* trigonal BeZnS2 (P3m1): GGA-PBE (remark: without LO-TO splitting) ω_max(Γ) 552 cm-1
* tetragonal SnMoSe4 (I-4): PET-OMAD-S (machine-learned potential) (remark: without LO-TO splitting) ω_max(Γ) 325 cm-1
* SbI3Cl8 (P-1): r2SCAN+D4 (remark: without LO-TO splitting) ω_max(Γ) 356 cm-1
* ε-ZrH2 (I4/mmm), at 10 GPa: GGA-PBEsol (remark: without LO-TO splitting) ω_max(Γ) 1376 cm-1
* cubic ZnO (F-43m): GGA-PBEsol (remark: without LO-TO splitting) ω_max(Γ) 384 cm-1; vs experimental value: ZnO (P63mc): highest zone-centre phonon 551.7 cm⁻¹ (single crystal, 10 K, inelastic neutron scattering)
* tetragonal BGaP2 (P-4m2): PBE+D3(BJ) (remark: without LO-TO splitting) ω_max(Γ) 691 cm-1
* tetragonal KMgAs (P4/nmm): GGA-PBEsol (remark: without LO-TO splitting) ω_max(Γ) 296 cm-1
* BeTe (F-43m), at 1 GPa: GGA-PBEsol (remark: without LO-TO splitting) ω_max(Γ) 482 cm-1; vs experimental value: BeTe (F-43m): highest zone-centre phonon 461 cm⁻¹ (film, Raman scattering)